Calculated properties

Na2RuO3 (sodium ruthenium oxide) (space group C2/m, no. 12)
functional: r²SCAN
density: 4.86 g/cm^3
energy above the convex hull of competing phases: -14 meV per atom
E_coh: 4.36 eV/atom

calcium dioxide (CaO2) (space group C2/c, no. 15)
functional: r²SCAN
electronic contribution to the dielectric constant: 3.20
phonon contribution to the static permittivity: 5.76
refractive index (RI): 1.79
birefringence Δn: 0.170
normal-incidence reflectance below the band gap: 0.080
α_e: 3.73 Å³ per formula unit
observed: CaO2 (tetragonal, I4/mmm): refractive index 1.895 (at 589 nm)

Ba(110) bonded to Hf-terminated orthorhombic perovskite-type SrHfO3(010)
functional: r2SCAN+rVV10
remark: this method failed a lab check: a work of adhesion's change between two substrates
separation work: 1.54 J m⁻²
metal–substrate work of adhesion W_a (not exceeding 2σ_metal): 0.80 J m⁻²
contact angle: 0 degrees

Ag4S2F (space group Cmcm)
functional: r²SCAN
ε_2^inter(0.5 eV): 0.79
ε_2^inter(0.75 eV): 8.0
ε_2^inter(1 eV): 5.4
ε_2^inter(1.25 eV): 5.0
ε_2^inter(1.5 eV): 8.6
ε_2^inter(2 eV): 1.5

LaSc3Fe intermetallic (space group Pm-3m, no. 221)
functional: r²SCAN
plasma frequency: 2.78 eV
rms electron group velocity at E_F: 2.78 ×10⁵ m/s
resistivity–mean free path product (ρλ): 19.2 ×10⁻¹⁶ Ω m²

Zr2CoGa2 (space group C2/m)
functional: r²SCAN
d_NN(Co–Ga): 2.37 angstrom
d_NN(Zr–Co): 2.73 angstrom
d_NN(Zr–Ga): 2.79 angstrom

magnesium orthogermanate (Mg2GeO4) (space group Fd-3m, no. 227)
functional: SevenNet-0 (machine-learned potential)
V/N: 10.4 Å³/atom
observed: volume 10.01 Å³/atom (diffraction)

thorium triselenide (ThSe3) (space group P2_1/m, no. 11)
functional: HSE06
calculated bandgap: 2.11 eV

Ca5MgS6 (space group C2/m), at 300 K
functional: r²SCAN
κ_L along a: 8.7 W/m-K
κ_L,b: 8.1 W/m-K
lattice thermal conductivity along [001]: 8.5 W/m-K

Ca2Zn3CdSe4Te2 (space group P1, no. 1)
functional: r²SCAN
static dielectric constant ε_0: 12.7

Na5GeP3 (space group P2_1/c, no. 14)
functional: r²SCAN
electron m* (∥ b): 0.67 mₑ
conduction-band effective mass normal to the (001) plane: 0.80 mₑ
electron mass parallel to the a-axis: 6.1 mₑ

HfSeS (space group P3m1, no. 156), evaluated at temperature T = 600 K
functional: r2SCAN+rVV10
median group speed of heat-carrying modes in the direction of best heat conduction: 2.2 km/s
median lifetime of heat-carrying phonons along the direction of highest thermal conductivity: 8.9 ps

CaZn3O4 (calcium zinc oxide) (space group Cm, no. 8), interstitial O (O_i)
functional: r2SCAN with HSE06 band edges
remark: further charges may be stable
zero-phonon transition energy for electron capture by the q = +1 defect: 2.09 eV
Franck–Condon shift for electron capture at charge +1: 1.03 eV
average phonon energy for electron capture in charge state +1: 88 meV
Huang–Rhys factor (lower bound) for electron capture in the +1 charge state: 11.7
photoluminescence peak energy for radiative recombination of a conduction-band electron with the defect in charge state +1: 1.06 eV

Pb(001) on LaOCl(001) (matlockite structure)
functional: r2SCAN+rVV10 with HSE06 band edges
n-type Schottky barrier height: 1.48 eV

YPt4Ge12 (yttrium platinum germanide) (space group Im-3, no. 204)
functional: r²SCAN
ε_2^inter(3 eV): 20
ε_2^inter(5 eV): 8.9

C10H12N8S2Zn (space group C2/c, no. 15)
functional: r2SCAN+rVV10 shifted to the HSE06 gap
refractive index at 589 nm for light polarized at 38° to a: 1.59
refractive index n_b at 589 nm: 1.72
RI at 589 nm (25° from the c axis): 1.90